Calculated properties

Au (space group Fm-3m) (-2% biaxial strain in the (001) plane) was studied in r2SCAN, where its V/N equals 17 A^3/atom. Experimentally, unstrained Au (Fm-3m) has a volume of 16.88 Å³/atom (293 K, diffraction). Within PBE, V2B2N (space group R-3m) is found to have a V/N of 8 A^3/atom. Within r²SCANh, monoclinic Cu3Ag5S4 (space group C2/m) is found to have a V/N of 20 A^3/atom. Within r2SCAN, TiH3 (space group Pm-3n) is found to have a V/N of 6 A^3/atom. monoclinic Au3Li2Cs3Se4 (space group P2/m) was studied in r²SCAN+rVV10, where its V/N equals 31 A^3/atom. Within PBE, Hf4OsCu3 (space group I41/amd) is found to have a V/N of 17 A^3/atom. Within BEEF-vdW, Cr3Pt (space group Pm-3n) is found to have a V/N of 14 A^3/atom. In the lab, it shows a volume of 13.08 Å³/atom (diffraction). Within PBE, rhombohedral Te (space group R-3m) is found to have a V/N of 33 A^3/atom. In experiments on Te (P3121), the volume is 33.99 Å³/atom (diffraction). Within r2SCAN, hexagonal IrMgLa (space group P-62m) is found to have a V/N of 22 A^3/atom. tetragonal BiTlRb2F6 (space group I4/m) was studied in r2SCAN, where its V/N equals 22 A^3/atom. Within r2SCAN, triclinic TaAgO3 (space group P-1) is found to have a V/N of 14 A^3/atom. Experimentally, TaAgO3 (R3c) has a volume of 12.10 Å³/atom (diffraction). tetragonal ZrCo2Si2 (space group I4/mmm) (at 10 GPa) was studied in LDA, where its V/N equals 12 A^3/atom. Within r2SCAN, tetragonal Ba6Na23B30 (space group P4/mmm) is found to have a V/N of 22 A^3/atom. SrCaLu2O5 (space group Cmcm) was studied in PBE, where its V/N equals 14 A^3/atom. rhombohedral Rh3Ca3NaH12 (space group R-3m) was studied in r2SCAN, where its V/N equals 10 A^3/atom. Within r²SCAN+rVV10, orthorhombic AuTlCl2 (space group Pnma) is found to have a V/N of 27 A^3/atom. monoclinic LiCs2PS4 (space group C2) was studied in r2SCAN, where its V/N equals 31 A^3/atom. alpha-GeSe (space group Pnma) was studied in rev-vdW-DF2, where its V/N equals 24 A^3/atom. When it is measured, the volume is 22.57 Å³/atom (diffraction). triclinic H3O5ZnAs (space group P1) was studied in r2SCAN, where its V/N equals 11 A^3/atom. c-BN (-0.5% biaxial strain in the (111) plane) was studied in PW91, where its V/N equals 6 A^3/atom. As measured, unstrained BN (F-43m) has a volume of 5.91 Å³/atom (diffraction). tetragonal CeKF4 (space group I4_1/amd) was studied in r²SCAN+U, where its V/N equals 17 A^3/atom. Cu3Au-type SnPt3 (at 3 GPa) was studied in SCAN, where its V/N equals 16 A^3/atom. In the lab, SnPt3 (Pm-3m) at ambient pressure shows a volume of 16.00 Å³/atom (diffraction). Within r2SCAN, Heusler SnCuRh2 (space group Fm-3m) is found to have a V/N of 15 A^3/atom. In experiments on it, the volume is 14.51 Å³/atom (diffraction). Within PBEsol, zinc-blende AlAs (space group F-43m) is found to have a V/N of 23 A^3/atom. Experimentally, it has a volume of 22.67 Å³/atom (diffraction).